MnFePtNi9 (P4mm, #99), -2.4% biaxial strain in the (001) plane by GGA-PBEsol => lattice parameter a 3.452 Å, unit-cell parameter c 10.88 Å, mass density 10.68 g/cm3, ⟨dNN⟩ 2.441 Å, shortest Ni–neighbor distance in the first coordination shell 2.441 Å, distance from nickel to the furthest atom in its first coordination sphere 2.568 Å
Gd2Hf2O7 (Fd-3m, #227), In incorporated on the Hf sublattice (InHf), 1 in 8 by GGA-PBEsol => lattice parameter a 10.49 Å, mean dopant-site bond length (CN = 6) 2.142 Å, atomic volume change ΔΩ/Ω0 0.234 %
CrAs2Se6 (R3, #146), +2.4% biaxial strain in the (0001) plane by rev-vdW-DF2 => lattice parameter a 6.511 Å, unit-cell parameter c 19.73 Å, mass density 4.647 g/cm3, ⟨dNN⟩ 2.429 Å, shortest As–neighbor distance in the first coordination shell 2.413 Å, distance from arsenic to the furthest atom in its first coordination sphere 2.433 Å
KNaHgTe2 (I-4m2, #119) by HSE => lattice parameter a 4.709 Å, unit-cell parameter c 15.31 Å, mass density 5.067 g/cm3, ⟨dNN⟩ 3.152 Å
Fe2GaC (P-6m2, #187) by GGA-PBEsol => lattice parameter a 2.841 Å, unit-cell parameter c 11.79 Å, mass density 7.794 g/cm3, ⟨dNN⟩ 2.067 Å, shortest Ga–neighbor distance in the first coordination shell 2.566 Å, distance from gallium to the furthest atom in its first coordination sphere 2.841 Å
SiGe (R-3m, #166) by r²SCAN => lattice parameter a 3.925 Å, unit-cell parameter c 19.24 Å, mass density 3.910 g/cm3, ⟨dNN⟩ 2.394 Å
LaAuO2 (R-3m, #166), at 4 GPa by r²SCAN => lattice parameter a 3.827 Å, unit-cell parameter c 17.71 Å, mass density 8.159 g/cm3, ⟨dNN⟩ 2.093 Å, shortest La–neighbor distance in the first coordination shell 2.411 Å, distance from lanthanum to the furthest atom in its first coordination sphere 2.411 Å
GeSiN2O (Cm, #8) by r²SCAN => lattice parameter a 10.18 Å, lattice constant b 2.979 Å, unit-cell parameter c 4.774 Å, mass density 3.741 g/cm3, ⟨dNN⟩ 1.697 Å, conventional unit-cell parameter β 117.4 deg
CsCl-type RuSi, As incorporated on the Ru sublattice (AsRu), 1 in 16 by r²SCAN => lattice parameter a 2.935 Å, mean dopant-site bond length (CN = 8) 2.630 Å, atomic volume change ΔΩ/Ω0 1.951 %
L12 VRh3 by GGA-PBEsol => lattice parameter a 3.755 Å [measured: a = 3.784 Å (diffraction)]
Hf4ZrS5Se5 (P3m1, #156) by r2SCAN+D3(BJ) => lattice parameter a 3.698 Å, unit-cell parameter c 30.20 Å, mass density 6.316 g/cm3, ⟨dNN⟩ 2.596 Å
Ni8AuCuSn2 (P3m1) by GGA-PBEsol => lattice parameter a 4.122 Å, unit-cell parameter c 10.15 Å, mass density 10.76 g/cm3, ⟨dNN⟩ 2.510 Å
TiMo4S8Se2 (Cm, #8) by r2SCAN+D3(BJ) => lattice parameter a 15.39 Å, lattice constant b 3.225 Å, unit-cell parameter c 11.19 Å, mass density 5.075 g/cm3, ⟨dNN⟩ 2.411 Å, conventional unit-cell parameter β 94.34 deg
La4RuZn2 (C2/m, #12), Pd incorporated on the Ru sublattice (PdRu), 1 in 4 by r²SCAN => lattice parameter a 11.90 Å, lattice constant b 5.244 Å, unit-cell parameter c 7.896 Å, mean dopant-site bond length (CN = 8) 2.990 Å, atomic volume change ΔΩ/Ω0 0.268 %
wolframite-type MgMoO4 (P2/c, #13), Ag incorporated on the Mo sublattice (AgMo), 1 in 4 by r²SCAN => lattice parameter a 4.660 Å, lattice constant b 5.659 Å, unit-cell parameter c 4.985 Å, mean dopant-site bond length (CN = 4) 1.982 Å, atomic volume change ΔΩ/Ω0 0.679 %
C16H11ClO (P1, #1) by r2SCAN+D3(BJ) => lattice parameter a 3.823 Å, lattice constant b 6.430 Å, unit-cell parameter c 12.09 Å, mass density 1.472 g/cm3, ⟨dNN⟩ 1.168 Å [measured: a = 3.865, b = 6.523, c = 12.17 Å (single crystal, 100 K, single-crystal X-ray diffraction, on the paper's own axes)]
Ag5IO6 (R-3c, #167) by revPBE => lattice parameter a 6.106 Å, unit-cell parameter c 33.163 Å [measured: a = 5.937, c = 32.147 Å (diffraction)]
AgO (P42/mmc, #131) by r²SCAN => lattice parameter a 3.228 Å, unit-cell parameter c 5.564 Å, mass density 7.093 g/cm3, ⟨dNN⟩ 2.131 Å [measured: AgO (P21/c): density 7.483 g/cm³ (298 K)]
MnN (I4/mmm, #139) by GGA-PBEsol => lattice parameter a 2.904 Å, unit-cell parameter c 4.048 Å, mass density 6.707 g/cm3, ⟨dNN⟩ 2.024 Å [measured: a = 2.994, c = 4.175 Å (synchrotron powder X-ray diffraction)]
Ba3GeS4O (R3m) by HSE => lattice parameter a 9.302 Å, unit-cell parameter c 10.38 Å, mass density 4.029 g/cm3, ⟨dNN⟩ 2.399 Å [measured: Ba3GeS4O (orthorhombic): density 4.438 g/cm³ (calculated from X-ray cell)]
Cu2HgSnSe4 (Pmn21), Bi substituting for Sn, 1 in 4 by GGA-PBEsol => lattice parameter a 8.193 Å, lattice constant b 7.047 Å, unit-cell parameter c 6.759 Å, mean dopant-site bond length (CN = 4) 2.793 Å, atomic volume change ΔΩ/Ω0 1.133 %
Ba2CuO3 (Immm, #71), Y incorporated on the Ba sublattice (YBa), 25% Y by r²SCAN => lattice parameter a 3.650 Å, lattice constant b 4.113 Å, unit-cell parameter c 13.35 Å, mean dopant-site bond length (CN = 7) 2.516 Å, atomic volume change ΔΩ/Ω0 -1.916 %
K2Li2ThS4 (C2/m) by HSE => lattice parameter a 14.96 Å, lattice constant b 4.144 Å, unit-cell parameter c 7.558 Å
tetragonal CsReO4 (I41/amd, #141), at 4 GPa by GGA-PBEsol => lattice parameter a 5.556 Å, unit-cell parameter c 14.23 Å, mass density 5.795 g/cm3, shortest Cs–neighbor distance in the first coordination shell 2.912 Å, distance from cesium to the furthest atom in its first coordination sphere 2.912 Å, ΔV/V -13.52 % [measured: CsReO4 (orthorhombic H0_4, Pnma) at ambient pressure: density 4.99 g/cm³]
AlB2-type ZrB2 by LDA => lattice parameter a 3.133 Å, unit-cell parameter c 3.488 Å [measured: a = 3.168, c = 3.528 Å (AlB2 type)]
AlSiCN (P3m1), V substituting for Si, 1 in 18 by r²SCAN => lattice parameter a 3.098 Å, unit-cell parameter c 5.027 Å, mean dopant-site bond length (CN = 4) 1.940 Å, atomic volume change ΔΩ/Ω0 0.558 %
Mo2GaC MAX phase by r²SCAN => lattice parameter a 3.055 Å, unit-cell parameter c 13.09 Å, mass density 8.585 g/cm3, ⟨dNN⟩ 2.273 Å, shortest C–neighbor distance in the first coordination shell 2.114 Å, distance from carbon to the furthest atom in its first coordination sphere 2.114 Å [measured: a = 3.01, c = 13.18 Å (MAX phase), density 8.79 g/cm³ (theoretical density from lattice parameters)]
YWN2 (Pnma), P substituting for N (next to 3 W and 3 Y), 1 in 16 by r²SCAN => lattice parameter a 5.767 Å, lattice constant b 3.232 Å, unit-cell parameter c 10.62 Å, mean dopant-site bond length (CN = 6) 2.439 Å, atomic volume change ΔΩ/Ω0 3.361 %
Ta6NbVC4 (P3m1, #156) by GGA-PBEsol => lattice parameter a 3.078 Å, unit-cell parameter c 19.45 Å
InGa2AlAs4 (Pmm2, #25), Sn incorporated on the In sublattice (SnIn), 1 in 4 by r²SCAN => lattice parameter a 4.095 Å, lattice constant b 8.190 Å, unit-cell parameter c 11.63 Å, mean dopant-site bond length (CN = 4) 2.664 Å, atomic volume change ΔΩ/Ω0 1.047 %
AuBe5-type ZrNi5 (F-43m, #216) by GGA-PBE => lattice parameter a 6.705 Å [measured: a = 6.71 Å (powder X-ray diffraction)]
NbNi3 (Pmmn, #59) by vdW-DF2 => lattice parameter a 4.365 Å, lattice constant b 5.239 Å, unit-cell parameter c 4.658 Å [measured: a = 4.25, b = 5.11, c = 4.54 Å (diffraction, on the paper's own axes)]